Calculations on I-42d CdSnAs2(101) on I-42d AgGaTe2(101), fit 2 with r2SCAN+rVV10 yield a separation work of 0.62 J/m2, a closest atomic contact across the interface of 2.41 Å and an interface dipole barrier of 0.08 eV.
With DFT-r2SCAN, we obtain for LaFe4Si2 (P4/nmm) a largest atomic magnetic moment of 2.61 μ_B, a volume magnetization μ_0M of 0.51 T, a magnitude of the spin polarisation of the Fermi-level density of states of 13 % and a ferromagnetic stabilization energy relative to the lowest competing magnetic order of -20 meV per magnetic atom.
With DFT-HSE06, we obtain for Bi on Nb's site in amorphous Nb2O5 (mean over sites) (remark: this method failed its lab check; a learned potential made the glass; the carrier often lies away from the defect) a (3-/2-) level relative to the valence band maximum of 3.92 eV and a (3-/2-) level's depth below the conduction band minimum of 0.39 eV.
With DFT-r2SCAN, we obtain for α-PbO2-type MgF2 a B/G ratio of 1.91, a longitudinal acoustic velocity of 7.32 km/s, a S-wave velocity V_S of 4.06 km/s, a v_m of 4.52 km/s, a θ_D of 611 K and a κ_L,min of 1.8 W m-1 K-1. Measurements on MgF2 (P42/mnm) find a Debye temperature of 626 K (single crystal, 173 K, from elastic constants). Measurements on MgF2 (rutile, P42/mnm) find a longitudinal speed of sound of 7.41 km/s (polycrystal, 298 K, ultrasonic pulse) and a transverse speed of sound of 4.14 km/s (polycrystal).
With DFT-r2SCAN, we obtain for Zr3CTe3 (P21/m) a 4d-projected local density of states at the Fermi level per eV per zirconium atom of 0.44, a 2p-projected local density of states at the Fermi level per eV per carbon atom of 0.039, a 5s-projected local density of states at the Fermi level per eV per tellurium atom of 0.003 and a 5p-projected local density of states at the Fermi level per eV per tellurium atom of 0.15.
With r2SCAN+rVV10, we obtain for C8H6Cl2CuN2 (C2/m) a m_e* of 23.00 m_e.
With r2SCAN+U, we obtain for AcCrTeO6 (P312) an ab-plane effective electron mass of 0.66 m_e and an electron m* (∥ c) of 0.65 m_e.
With r2SCAN+rVV10 with HSE06 band edges, we obtain for NiAl (110) bonded to orthorhombic perovskite-structured LaGaO3 (120) an electron barrier height of 2.36 eV.
With r2SCAN with HSE06 band edges, we obtain for S on N's site in In2(CN2)3 (R-3c) (remark: further charges may be stable) a number of unpaired electrons in the +1 charge state of 0.00 and a number of unpaired electrons in the 0 charge state of 1.
With TASK, we obtain for SrLu2HfO6 (R-3) a reciprocal of the direction-averaged inverse hole effective mass of 3.434 m_e.
With DFT-r2SCAN, we obtain for YZn6Ga6 (Immm) a width of the hyperbolic region of 0.00 eV and a mean imaginary part of the interband dielectric function from 800 to 2500 nm of 92.
Calculations on holes in ScO2 (C2/m) with r2SCAN + spin-orbit coupling yield an absolute Seebeck coefficient S(T = 900 K) at doping level N = 1e+18 cm⁻³ of 852 uV/K, an absolute Seebeck coefficient S(T = 900 K) at doping level N = 1e+19 cm⁻³ of 654 uV/K, an absolute Seebeck coefficient S(T = 900 K) at doping level N = 1e+20 cm⁻³ of 456 uV/K and an absolute Seebeck coefficient S(T = 900 K) at doping level N = 1e+21 cm⁻³ of 260 uV/K.
Calculations on zinc-blende SnTe with MS2 (remark: doubtful: it includes the strain energy of another functional's geometry) yield an E − E(NiAs-type) of 311.9 meV per atom.
With rev-vdW-DF2, we obtain for ZrHfSnS6 (P3m1) (same cell size and shape as ZrHfSnSe6) a compression modulus of 15 GPa.
With r2SCAN + spin-orbit coupling, we obtain for electrons in Cs2Cd(SeO3)2 (R-3m) an absolute Seebeck coefficient S(T = 300 K) at doping level N = 1e+18 cm⁻³ of -470 uV/K, an absolute Seebeck coefficient S(T = 300 K) at doping level N = 1e+19 cm⁻³ of -276 uV/K, an absolute Seebeck coefficient S(T = 300 K) at doping level N = 1e+20 cm⁻³ of -110 uV/K and an absolute Seebeck coefficient S(T = 300 K) at doping level N = 1e+21 cm⁻³ of -14 uV/K.
Calculations on K4Co3F12 (C2/m) with r2SCAN+U yield a magnetization M of 0.3 Bohr magnetons per atom.
With DFT-r2SCAN, we obtain for Y2Fe3CoSi4 (P-4m2) (remark: metallic, and in good metals electrons carry most of the heat) a B/G ratio of 1.53, a longitudinal acoustic velocity of 6.41 km/s, a S-wave velocity V_S of 3.79 km/s, a v_m of 4.20 km/s, a θ_D of 506 K and a κ_L,min of 1.3 W m-1 K-1.
Calculations on wurtzite ZnSe (P63mc) with DFT-PBEsol yield a formation energy per atom of -0.7 eV/atom. In the lab, ZnSe (F-43m) shows a formation enthalpy of -163 kJ/mol (298 K).
Calculations on InP (110) [F-43m] on top of CaCd2Sb2 (0001) [P-3m1] with r2SCAN+rVV10 yield a separation work of 0.72 J/m2, a minimum distance across the interface d_min of 2.54 Å and a potential step due to the interface dipole of 0.58 eV.
With DFT-r2SCAN, we obtain for a (101)-oriented V8N surface (P42/mnm) a surface formation energy of 3.0 J/m2.
Calculations on Y2ScGaN (P4/mmm) with DFT-r2SCAN yield an ε_2^inter(0.5 eV) of 0.01, an ε_2^inter(0.75 eV) of 0.41, an ε_2^inter(1 eV) of 3.1, an ε_2^inter(1.25 eV) of 15, an ε_2^inter(1.5 eV) of 21 and an ε_2^inter(2 eV) of 30.
Calculations on LuNi2 Laves phase (Fd-3m) with DFT-r2SCAN yield a bare intraband plasma frequency ħω_p of 3.38 eV, an energy of the lowest-lying plasmon of 14.38 eV, a −ε′/ε″ (633 nm) of 0.18, a total solar absorptance of an opaque surface of 38 %, a luminous transmittance T_lum for a 10 nm thin film of 19 % and a mean imaginary part of the interband dielectric function from 800 to 2500 nm of 49.
With HSE06 + spin-orbit coupling, we obtain for ordered Ge0.25Si0.75 (P-4m2) an intrinsic S at T = 600 K (DOS scattering model) of -218 uV/K and an intrinsic S at T = 900 K (DOS scattering model) of -102 uV/K.
With DFT-r2SCAN, we obtain for a (010)-oriented Gd3GaO6 surface (Cmc21) (terminated by 2 O over O) an occupied surface-state energy relative to the VBM of 0.58 eV, an energy separation of unfilled surface states below the conduction-band bottom of 0.62 eV and an average surface stress (f_xx + f_yy)/2 (positive in tension) of 1.2 N/m.
With DFT-PBEsol, we obtain for Na2AuCl (Fm-3m) a lowest q = 0 optical phonon frequency ν_opt (minus sign if imaginary) of 73.41 cm⁻¹, a mean high-frequency relative permittivity of 5.134, a directionally averaged long-wavelength refractive index of 2.266 and a linear birefringence (e-ray index minus o-ray index) of 0.000.
With DFT-r2SCAN, we obtain for the 237Np Mössbauer spectrum of NpV2O6 (C2/m) a Np IS vs. NpAl2 of -7 mm/s.
With DFT-HSE06, we obtain for a substitutional bismuth impurity at the lead site (BiPb) in rock-salt PbSe (Fm-3m) (remark: further charges may be stable) a (0/+) level relative to the valence band maximum of 0.72 eV and a donor ionization energy (0/+) of 0.00 eV.
With r2SCAN+rVV10 shifted to the HSE06 gap, we obtain for Na4PoSe (P4/mmm) a long-wavelength refractive index of 2.07, a clamped-ion dielectric permittivity ε(∞) of 4.30, a 589 nm refractive index of 2.28, a long-wavelength birefringence of 0.013, a birefringence (λ = 589 nm) of 0.012 and a direct absorption edge (α = 1 μm⁻¹) of 2.22 eV.
Calculations on interstitial O in In3PO4 (P63) with r2SCAN with HSE06 band edges (remark: further charges may be stable) yield an acceptor ionization energy (-/0) of 0.53 eV, a (-/0) level's depth below the conduction band minimum of 0.65 eV, a (2-/-) level relative to the valence band maximum of 0.59 eV and a (2-/-) level's depth below the conduction band minimum of 0.60 eV.
With r2SCAN+U, we obtain for V6O13 (Cm) a normalized volume derivative of the magnetic moment, (V/M)(dM/dV) of -0.06 and an incompressibility K of 170 GPa.
Calculations on Co3As (Cmcm) with DFT-r2SCAN yield a minimum cobalt–arsenic bond distance d_min of 2.33 Å and a distance between nearest cobalt atoms of 2.40 Å.
With DFT-r2SCAN, we obtain for Ba2In3Sn2 (C2/m) a L* (CIELAB colour) of 80, an a* coordinate in CIELAB color space of 0.00, a CIELAB yellow-blue coordinate b* of -3 and a chroma C* of 3.